Simulation summary

According to EAM (force field), Ta7Mo in No. 65 has a bulk modulus of 200 GPa.
According to r2SCAN+rVV10 shifted to the HSE06 gap, RbCaSbBr6 in P312 has a refractive index n (λ → ∞) of 1.94, an electronic dielectric constant of 3.78, a 589 nm refractive index of 2.04, a Δn(λ → ∞) of 0.017, an optical anisotropy Δn (589 nm) of 0.025 and a V_d of 13.
At the r2SCAN+rVV10 level, Ca2SnS4 in Cmmm shows a ΔE_f of -1.61 eV atom⁻¹.
According to DFT (r2SCAN), Na3GaB4O9 in No. 11 (calculated at 600 K) has a frequency at which the normalised accumulated lattice thermal conductivity for 100 nm crystallites reaches 50% of 63 cm-1 and a frequency at which the normalised accumulated lattice thermal conductivity for 100 nm crystallites reaches 90% of 215 cm-1.
According to DFT (r2SCAN), ScPdGa5 in No. 123 has an absorption cross section per particle volume (C_abs/V) for a small sphere immersed in water, 400 to 700 nm of 13 μm²/μm³ and an absorption cross section per particle volume (C_abs/V) for a small sphere immersed in water, 700 to 1350 nm of 4.5 μm²/μm³.
At the DFT (r2SCAN) level, a (110) slab of full-Heusler Ni2TiSn shows a r2SCAN E_ads(NH3, molecular) of -1.27 eV.
At the DFT (PBEsol) level, L12 NiPt3 shows an elastic stiffness constant C44 of 121.9 GPa, a maximum site-projected spin moment of 0.710 μB, a Hill-averaged Poisson ratio of 0.336, a longitudinal wave velocity of the polycrystalline aggregate of 4.596 km s⁻¹, a polycrystalline transverse sound velocity of 2.283 km s⁻¹ and a θ_D^el of 316.6 K.
At the DFT (r2SCAN) level, Lu5Ir4Si10 in No. 127 shows a partial DOS of Lu 5d states at E_F per eV and Lu atom of 0.45, a partial DOS of Lu 4f states at E_F per eV and Lu atom of 0.004, a partial DOS of Ir 5d states at E_F per eV and Ir atom of 0.31 and a partial DOS of Si 3p states at E_F per eV and Si atom of 0.22.
At the vdW-DF2 level, CuSe3Br in Pmna shows an elastic stiffness constant C33 of 39.1 GPa, an elastic stiffness constant C44 of 10.2 GPa and an elastic stiffness constant C66 of 4.3 GPa.
According to revTPSS, La2Rh4FeSb3 in No. 115 has a theoretical VBM–CBM gap of 0.00 eV.
According to DFT (r2SCAN), Ca2Ni4ZnP3 in No. 115 has an absorption cross section per particle volume (C_abs/V) for a small sphere immersed in water, 400 to 700 nm of 27 μm²/μm³ and an absorption cross section per particle volume (C_abs/V) for a small sphere immersed in water, 700 to 1350 nm of 7.3 μm²/μm³.
According to DFT (r2SCAN), KBaNpO4 in I4mm has a total magnetic moment per atom of 0.29 μ_B/atom.
According to DFT (r2SCAN), half-Heusler TaFeSb (calculated at 600 K) has a 100 × F_cubic/F_harmonic at classical thermal displacements of 15, a Γ_4ph as a percentage of Γ_total for heat-carrying phonons of 6 and a tunnelling contribution as a percentage of thermal conductivity of 1.
At the r2SCAN+U+rVV10 level, LiTlMnCl4 in No. 11 shows a m_h* along c of 1.3 m0, a m_h* (⊥ bc plane) of 7.6 m0 and a m*_h,b of 12 m0.
Experiment gives Bi (R-3m) a volume of 35.39 Å³/atom (diffraction). At the r2SCAN+rVV10 level, Bi in No. 65 shows an average volume per atom of 34.0 Å^3/atom.
At the r2SCAN+rVV10 with HSE06 band edges level, P4/nmm CuMnAs(100) on top of P-3m1 Ge2Sb2Te5(0001) (remark: this method failed a lab check: a barrier's change between two metals on one substrate) shows an n-type SBH of 0.52 eV and a p-type SBH of -0.19 eV.
According to DFT (r2SCAN), Ti4PdN2 in No. 63 has a width of the energy range where the principal components of Re ε differ in sign of 0.00 eV and an average interband contribution to Im(ε) in the 800–2500 nm range of 39.
At the r2SCAN shifted to the HSE06 gap level, Cs2VOF5 in No. 107 shows a direct absorption edge (α = 1 μm⁻¹) of 5.88 eV, a theoretical E_onset − E_g of 0.93 eV, a direct absorption edge (α = 10 μm⁻¹) of 5.95 eV, a direct contribution to the absorption coefficient at 589 nm of 0.00 per μm and a photovoltaic efficiency limit of a 0.5 μm film from direct optical transitions of 0.0 %.
According to DFT (PBEsol), ordered Mg0.25Zn0.75Te0.75Se0.25 in No. 38 (remark: doubtful) has an average high-frequency dielectric constant of 8.150 and a polarization-averaged long-wavelength refractive index of 2.855.
According to hybrid DFT (HSE06), ordered Ag2ZnIn0.5Ga0.5 in No. 65 (remark: without LO-TO splitting) has a highest Γ-point phonon frequency of 163 cm-1.
According to DFT (r2SCAN), Sc5PdZn4 in P4/mmm has a palladium electric field gradient (V_zz) of -2.31 ×10²¹ V/m², a Pd quadrupolar asymmetry parameter η_Q of 0.00, an abs(C_Q) for Pd of 36.9 MHz and a highest NQR transition frequency for Pd of 11.1 MHz.
According to r2SCAN with spin–orbit coupling, marcasite-type FeP2 (remark: The undoped crystal's own electrons and holes change the coefficient by 10 μV/K or more up to 10¹⁹ per cm³ at 600 K and up to 10²⁰ at 900 K, and the second set's often at heavier doping and lower temperature too. Those values, of which some even have their sign reversed, hang on the gap, and on giving electrons and holes the same relaxation time. r2SCAN usually makes a gap too narrow. HSE06 gives these bands a gap of 1.54 eV) has an intrinsic carrier concentration n_i at T = 600 K of 9.2e+17 cm^-3 and an intrinsic carrier concentration n_i at T = 900 K of 1.6e+19 cm^-3.
According to DFT (r2SCAN), LaSc5 in No. 8 has a worst-axis ρ_0λ of 52.6 ×10⁻¹⁶ Ω m².
According to r2SCAN+rVV10, RbSbSeS in No. 2 has an energy above hull (E_hull) of 17 meV/atom, an atomisation energy per atom of 3.18 eV atom⁻¹, a mass density of 3.96 g cm⁻³ and a formation energy with SOC of -0.823 eV atom⁻¹.
According to r2SCAN+U+rVV10, the (100) surface of murdochite-type Ni6MnO8 in Fm-3m has a surface electron affinity E_ea calculated with a semilocal XC functional of 3.59 eV and a surface IE (semilocal DFT) of 5.91 eV.
Experiment gives Pd7Se4 (P21212) a density of 9.39 g/cm³ (annealed at 405 C). At the hybrid DFT (HSE06) level, Pd7Se4 in No. 215 shows a mass density of 8.64 g cm⁻³ and an energy relative to competing phases of 242 meV/atom.
At the r2SCAN+U+rVV10 shifted to the HSE06 gap level, WSCl4 in No. 2 shows a direct absorption edge (α = 1 μm⁻¹) of 2.78 eV, a theoretical E_onset − E_g of 0.02 eV, a direct absorption edge (α = 10 μm⁻¹) of 2.96 eV, a direct contribution to the absorption coefficient at 589 nm of 0.00 per μm and a photovoltaic efficiency limit of a 0.5 μm film from direct optical transitions of 7.4 %.
At the r2SCAN+rVV10 level, RbI2 in No. 139 (remark: without LO-TO splitting) shows a highest Γ-point phonon frequency of 160 cm-1.
In experiments on CuGaS0.5Se1.5 (alloy, I-42d) at ambient pressure, the optical gap is 1.67 eV (absorption). At the hybrid DFT (HSE06) level, Cu2Ga2Se3S in C2 (at 2 GPa) shows a theoretical VBM–CBM gap of 1.66 eV.
At the DFT (r2SCAN) level, Li3Sr2C6O6N6F in P63/m shows a Li-projected mean phonon frequency of 340 cm-1, a Sr-projected mean phonon frequency of 124 cm-1, a C-projected mean phonon frequency of 990 cm-1, an O-projected mean phonon frequency of 514 cm-1, a N-projected mean phonon frequency of 714 cm-1 and a F-projected mean phonon frequency of 267 cm-1.
At the DFT (r2SCAN) level, Zr3Rh2CuAl3 in No. 189 shows a color coordinate L* of 81, a color coordinate a* of -2, a CIE 1976 b* coordinate of 4 and a chroma (C*_ab) of 4.
According to DFT (r2SCAN), Sr2AlSi in P21/m has a color coordinate L* of 70, a color coordinate a* of 5, a CIE 1976 b* coordinate of -1 and a chroma (C*_ab) of 5.